Calculated properties

According to r²SCAN, Ba₂AgB₂O₆ [C2/m] (temp. 600 K) has a lattice thermal conductivity (a) of 0.96 W/(m K), a lattice thermal conductivity (b) of 2.1 W/(m K) and a lattice thermal conductivity (c) of 1.5 W/(m K).

According to r²SCAN, GaRhS3 [Pnma] (at 600 K) has a lattice thermal conductivity of 9.8 W/(m K), an isotopically pure lattice thermal conductivity of 9.9 W/(m K), a lattice thermal conductivity in 100 nm grains of 6.1 W/(m K), a lattice thermal diffusivity of 5.1 mm²/s, an isochoric heat capacity of 1.92 MJ/(m³ K) and a heat capacity weighted anharmonic linewidth percent of frequency of 1.3.

At the r²SCAN level, CuBSe2 [C2/m] (at 300 K) (remark: metallic, and in good metals electrons carry most of the heat; the lattice part leaves out scattering by electrons, so may be too high) shows a lattice thermal conductivity (a) of 2.2 W/(m K), a lattice thermal conductivity (b) of 1.4 W/(m K) and a lattice thermal conductivity (c) of 2.5 W/(m K).

According to r²SCAN, apatite-type V₃Sr₅O₁₂Br (temp. 300 K) has a lattice thermal conductivity (a) of 0.89 W/(m K) and a lattice thermal conductivity (b) of 0.89 W/(m K).

According to r²SCAN, Bi₂AgO₄ [P4/ncc] (temp. 300 K) has a lattice thermal conductivity (a) of 3.5 W/(m K), a lattice thermal conductivity (b) of 3.5 W/(m K) and a lattice thermal conductivity (c) of 4.9 W/(m K).

At the r²SCAN+rVV10 level, Al₂SeS₂ [C2/m] (temp. 300 K) shows a lattice thermal conductivity (a) of 0.50 W/(m K), a lattice thermal conductivity (b) of 9.0 W/(m K) and a lattice thermal conductivity (c) of 3.8 W/(m K).

At the r²SCAN level, ZrGe₂O₆ [P-31m] (temp. 300 K) shows a lattice thermal conductivity (a) of 18 W/(m K), a lattice thermal conductivity (b) of 18 W/(m K) and a lattice thermal conductivity (c) of 16 W/(m K).

According to r²SCAN, KPrO2 [R-3m] (at 600 K) has a lattice thermal conductivity of 2.8 W/(m K), an isotopically pure lattice thermal conductivity of 2.8 W/(m K), a lattice thermal conductivity in 100 nm grains of 2.3 W/(m K), a lattice thermal diffusivity of 1.3 mm²/s, an isochoric heat capacity of 2.21 MJ/(m³ K) and a heat capacity weighted anharmonic linewidth percent of frequency of 6.4.

According to r²SCAN, Be₂Nd₂SiO₇ [P-42₁m] (temp. 600 K) has a lattice thermal conductivity (a) of 4.4 W/(m K), a lattice thermal conductivity (b) of 4.4 W/(m K) and a lattice thermal conductivity (c) of 4.2 W/(m K).

According to r²SCAN, Al₂HgS₄ [Fd-3m] (temp. 600 K) has a lattice thermal conductivity of 2.0 W/(m K), an isotopically pure lattice thermal conductivity of 2.0 W/(m K), a lattice thermal conductivity in 100 nm grains of 1.7 W/(m K), a lattice thermal diffusivity of 0.97 mm²/s, an isochoric heat capacity of 2.04 MJ/(m³ K) and a heat capacity weighted anharmonic linewidth percent of frequency of 5.3.

At the r²SCAN+rVV10 level, AgBiP2S6 [P-1] (at 300 K) shows a lattice thermal conductivity (a) of 0.85 W/(m K), a lattice thermal conductivity (b) of 0.68 W/(m K) and a lattice thermal conductivity (c) of 0.90 W/(m K).

At the r²SCAN level, CdSb₂O₆ [P-31m] (temp. 300 K) shows a lattice thermal conductivity (a) of 12 W/(m K), a lattice thermal conductivity (b) of 12 W/(m K) and a lattice thermal conductivity (c) of 5.7 W/(m K).

At the r²SCAN+rVV10 level, BeGeSb₂ [I-42d] (temp. 300 K) shows a lattice thermal conductivity of 37 W/(m K), an isotopically pure lattice thermal conductivity of 39 W/(m K), a lattice thermal conductivity in 100 nm grains of 9.8 W/(m K), a lattice thermal diffusivity of 26 mm²/s, an isochoric heat capacity of 1.46 MJ/(m³ K) and a heat capacity weighted anharmonic linewidth percent of frequency of 0.36.

At the r²SCAN level, Cu2SiSeS2 [Imm2] (at 300 K) shows a lattice thermal conductivity of 4.9 W/(m K), an isotopically pure lattice thermal conductivity of 5.0 W/(m K), a lattice thermal conductivity in 100 nm grains of 2.3 W/(m K), a lattice thermal diffusivity of 2.5 mm²/s, an isochoric heat capacity of 1.99 MJ/(m³ K) and a heat capacity weighted anharmonic linewidth percent of frequency of 3.2.

According to r²SCAN+rVV10, AlSiAsS [P3m1] (temp. 300 K) has a lattice thermal conductivity (a) of 48 W/(m K), a lattice thermal conductivity (b) of 48 W/(m K) and a lattice thermal conductivity (c) of 2.9 W/(m K).

At the r²SCAN+rVV10 level, WSe₂ [P-6m2] (temp. 300 K) shows a lattice thermal conductivity of 39 W/(m K), an isotopically pure lattice thermal conductivity of 42 W/(m K), a lattice thermal conductivity in 100 nm grains of 15 W/(m K), a lattice thermal diffusivity of 21 mm²/s, an isochoric heat capacity of 1.84 MJ/(m³ K) and a heat capacity weighted anharmonic linewidth percent of frequency of 0.22. In experiments on WSe2 (P63/mmc), the thermal conductivity is 2.45 W/(m K) (along c, 295 K, time-domain thermoreflectance).